First-principles data

In experiments on CdSe (P63mc), the cohesive energy is 484 kJ/mol (heats of formation). In experiments on CdSe (cadmoselite, P63mc), the density is 5.6738 g/cm³ (X-ray density). r2SCAN+rVV10 predicts that CdSe [R3m] has an E above hull of 0.0 meV/atom, an atomisation energy per atom of 2.74 eV/atom and a crystallographic density D_x of 5.60 g/cm^3.
r2SCAN+U gives Ag2Co3(P2O7)2 [P-1, No. 2] a shear modulus G of 36.9 GPa, an E-modulus of 99.1 GPa, a Poisson's ratio of 0.34, a crystallographic density D_x of 4.67 g/cm^3, a K of 102 GPa and an elastic anisotropy index Aᵁ of 0.58.
r2SCAN gives LaCu3Zn2 [Cmcm] a La 5d PDOS at E_F (states/eV/La atom) of 0.83, a La 4f PDOS at E_F (states/eV/La atom) of 0.10, a Cu 3d PDOS at E_F (states/eV/Cu atom) of 0.069 and a Zn 3d PDOS at E_F (states/eV/Zn atom) of 0.008.
r2SCAN gives Ca3LaAl8 [R3m] a lightness in the CIE L*a*b* color space of 82, a colour parameter a* of -1, a colour coordinate b* of 1 and a colour coordinate C* (CIELAB) of 1.
r2SCAN+rVV10 predicts that ordered W0.5Mo0.5Se2 [P-3m1, No. 164] has a centroid of the W-projected phonon DOS of 168 cm-1, a centroid of the Mo-projected phonon DOS of 234 cm-1 and a centroid of the Se-projected phonon DOS of 196 cm-1.
HSE06 with spin–orbit coupling gives mobile electrons in BaZn(CO3)F2 [P63/m, No. 176] a (PF/τ)_max (600 K, abs(S) ≥ 100 μV/K) of 8.5 ×10¹⁰ W/(m K² s) and a (PF/τ)_max (900 K, abs(S) ≥ 100 μV/K) of 18 ×10¹⁰ W/(m K² s).
r2SCAN+rVV10 gives Pd3PtIn2Te6 [P-3m1, No. 164] a formation enthalpy of -0.42 eV/atom.
DD-PBE0 gives TiGe3N4O2 [P1, No. 1] a computed E_gap of 5.04 eV.
Experimentally, AlAs (F-43m) has a volume of 22.67 Å³/atom (diffraction). r2SCAN predicts that AlAs [P42/mnm, No. 136] has a volume per atom of 24.0 A^3/atom.
r2SCAN gives SrIn [Pmma] an absolute value of eQV_zz/h at the indium nucleus of 44.3 MHz and a frequency of the uppermost In NQR line of 7.27 MHz.
r2SCAN predicts that Ba2PdPt4In3 [P-4m2, No. 115] has a number of 5s electrons per indium atom in filled states of 1.4, a barycentre of the filled part of the In 5s band referenced to the Fermi energy of -5.81 eV, a number of 5p electrons per indium atom in filled states of 2.1 and a barycentre of the filled part of the In 5p band referenced to the Fermi energy of -3.08 eV.
r2SCAN predicts that Fe7Ge4 [P-6m2, No. 187] has a plasma energy of 4.59 eV, a root-mean-square Fermi velocity of 4.83 ×10⁵ m/s, a figure of merit ρ_0λ of 13.4 ×10⁻¹⁶ Ω m², a minimum plasma frequency of 3.32 eV, a largest principal value of ω_p of 5.11 eV and a ρλ product along the best axis of 10.9 ×10⁻¹⁶ Ω m².
HSE06 gives ordered GeSe0.75S0.25 [P-1, No. 2] a computed smallest direct gap of 1.47 eV.
r2SCAN predicts that BeAlB [F-43m, No. 216] has a volume per atom of 10.1 A^3/atom.
r2SCAN predicts that Cu5Al4 [I4/mmm] (-3% uniaxial strain along [100], other dimensions held) has a computed E_gap of 0.00 eV.
r2SCAN+U shifted to the HSE06 gap predicts that SrCdMn2F8 [Cmmm, No. 65] has a direct-transition absorption onset at α = 1 × 10⁴ cm⁻¹ of 5.06 eV, a computed absorption onset relative to the band gap of 0.95 eV, a direct-transition absorption onset at α = 10 × 10⁴ cm⁻¹ of 7.66 eV, an α_direct at λ = 589 nm of 0.00 per μm and an ideal solar cell efficiency for a 0.5 μm thick absorber with direct absorption only of 0.0 %.